Formula & Symmetry & System & Functional & Remark & Result & experiment \\
\hline
CsFH$_2$Na$_2$ & #71 & neutral H-site vacancy (V$_{\mathrm{H}}$), 30-atom host supercell, chemical potentials taken from the elemental phases & HSE06 & doubtful: it includes the strain energy of another functional's geometry & formation energy 1.10 eV & - \\
AlPdRhTi & #119 & - & r²SCAN & metallic, and in good metals electrons carry most of the heat & bulk over shear modulus 2.70; longitudinal sound speed 5.95 km/s; transverse sound speed 2.96 km/s; mean sound speed 3.33 km/s; Debye temperature 407 K; minimum lattice thermal conductivity 1.1 W/(m K) & - \\
orthorhombic As$_2$Si & #55 & - & r²SCAN+rVV10 & - & electron mass (along c) 0.13 m_e; electron mass (along b) 0.74 m_e; electron mass (along a) 1.0 m_e & - \\
Au$_{15}$Ca$_2$Sn$_2$ & #166 & - & r²SCAN & - & plasma frequency 4.26 eV; rms Fermi velocity 6.38 ×10⁵ m/s; resistivity times mean free path 18.4 ×10⁻¹⁶ Ω m²; lowest plasma frequency 3.85 eV; highest plasma frequency 5.00 eV; resistivity times mean free path along best axis 14.4 ×10⁻¹⁶ Ω m² & - \\
tetragonal S$_2$Si & #122 & - & rSCAN & - & volume 22.3 Å³ per atom & volume = 21.34 Å³/atom (diffraction) \\
AsCa$_2$MgSb & #36 & (100) facet, film thickness 8.8 Å & HSE06 & - & surface electron affinity 2.85 eV & - \\
CuGa$_4$Pt$_3$Sr$_2$ & #115 & - & r²SCAN & - & states at the Fermi level 0.44 per eV per atom & - \\
CsF$_6$Ge$_2$Rb & #6 & - & r²SCAN+D3(BJ)-ATM+SOC & doubtful & mean electron effective mass 2.74 electron masses & - \\